Computed values

F-43m ZnTe(110) on Fm-3m PbS(100), fit 2 was studied in r2SCAN+rVV10, where its ideal work of separation equals 0.392 J/m2, its shortest interatomic distance across the interface equals 2.39 Å and its interfacial dipole equals 1.09 eV.
orthorhombic AsIn₃O₇ [C222₁] was studied in r²SCAN, where its electron effective mass m_n* (density of states) equals 0.21 mₑ, its electron effective density of states (Nc) at room temperature equals 2.4e+18 cm^-3, its energy separation to the next conduction band equals 3.13 eV, its hole mass equals 1.5 mₑ, its density of states effective mass of holes equals 1.9 mₑ and its effective density of states at the valence band edge at room temperature equals 6.3e+19 cm^-3.
Within r2SCAN+D3(BJ), orthorhombic F₃PTe [Pmn2₁] (at 8 GPa) is found to have a directional harmonic mean hole mass ⟨1/m_h*⟩⁻¹ of 0.716 mₑ.
Within r2SCAN+rVV10, CsSbS2 [P21/c] is found to have an average volume per atom of 32 Å³ per atom. In experiments on it, the volume is 32.64 Å³/atom (diffraction).
Within r²SCAN, WC-type tantalum nitride (at 300 K) (remark: metallic, and in good metals electrons carry most of the heat; the lattice part leaves out scattering by electrons, so may be too high) is found to have a κ_L of 990 W/mK, an isotopically pure lattice thermal conductivity of 990 W/mK, a polycrystalline lattice thermal conductivity (100 nm grain size) of 93 W/mK, a phononic thermal diffusivity of 340 mm²/s, a heat capacity at constant volume (C_v) of 2.87 MJ/(m³ K) and a heat-capacity-weighted anharmonic linewidth-to-frequency ratio in percent of 0.050. Experiment gives TaN (P-6m2) a thermal conductivity of 1105 W/(m K) (along a, the total, of which electrons carry little, at room temperature, by time-domain thermoreflectance, on a single crystal).
orthorhombic AlIn₃P₃Sb [Pmm2] (+2% biaxial strain in the (100) plane) was studied in HSE06, where its computed direct band gap equals 0.894 eV, its energy relative to the unstrained structure equals 8.555 meV atom⁻¹ and its half-trace of the in-plane stress tensor (compression negative) equals 2.549 GPa.
Within PBEsol, the (110) surface of monoclinic Ca₂N₅W₂ [C2/m] (14.0 Å film) is found to have a surface ionization potential (IP) of 1.9 eV.
Within r²SCAN, monoclinic AgCaGe₂ [P2₁/m] is found to have a colour parameter L* of 72, an a* coordinate in CIELAB color space of -2, a color parameter b* of -4 and a chroma in the CIE L*a*b* colour space of 5.
wurtzite-derived beryllium silicon nitride was studied in r²SCAN (remark: signs depend on the cell's orientation), where its lattice contribution to the linear electro-optic coefficient r33 equals 1.08 pm/V, its lattice contribution to the linear electro-optic coefficient r13 equals -0.57 pm/V, its lattice contribution to the linear electro-optic coefficient r23 equals -0.54 pm/V, its lattice contribution to the linear electro-optic coefficient r51 equals -0.37 pm/V and its lattice contribution to the linear electro-optic coefficient r42 equals -0.35 pm/V.
rhombohedral Ag₂Al₆Ga₃ [R3̄m] was studied in r²SCAN, where its number of electrons in occupied 3p states per Al atom equals 2.1 and its barycentre of the filled part of the Al 3p band referenced to the Fermi energy equals -4.49 eV.
Within r²SCAN, tetragonal Mn₂PtRh [I4/mmm] is found to have a mean atoms-in-molecules (AIM) charge on Mn of 0.86 e, a mean atoms-in-molecules (AIM) charge on Rh of -0.60 e and a mean atoms-in-molecules (AIM) charge on Pt of -1.12 e.
Cr2RhWO8 [Cmmm] was studied in r2SCAN+U, where its dE_g/dP equals -4.5 meV/GPa, its computed dE_g/d ln V equals 1.05 eV, its computed change in the smallest direct energy gap per unit volumetric strain equals 0.81 eV, its logarithmic volume derivative of the magnetic moment equals 0.53 and its bulk modulus (K) equals 235 GPa.
Cd and Mg on each other's sites in MgCd2Se2S [Cmc21] (charge: 0) was studied in r2SCAN+rVV10, where its formation energy of a pair of neighbouring anti-site defects equals 0.08 eV.
monoclinic F₈Mn₂Ti [C2/m] was studied in r2SCAN+U shifted to the HSE06 gap, where its n at 589 nm along the indicatrix axis 29° from the crystallographic c axis equals 1.62, its real part of the refractive index for E ∥ b at 589 nm equals 1.66 and its RI at 589 nm (vibration direction 14° from a) equals 1.67.
rhombohedral Br₉Cs₃Y₂ [R3̄c] (at 300 K) was studied in r2SCAN+rVV10, where its lattice thermal conductivity along the a axis within a single 100 nm grain equals 0.27 W/mK, its intragrain lattice thermal conductivity along b for a grain size of 100 nm equals 0.27 W/mK and its κ_L along c in a single 100 nm grain equals 0.35 W/mK.
Within HSE06, CdZnO2 [Pmc21] is found to have a computed E_gap of 1.6 eV.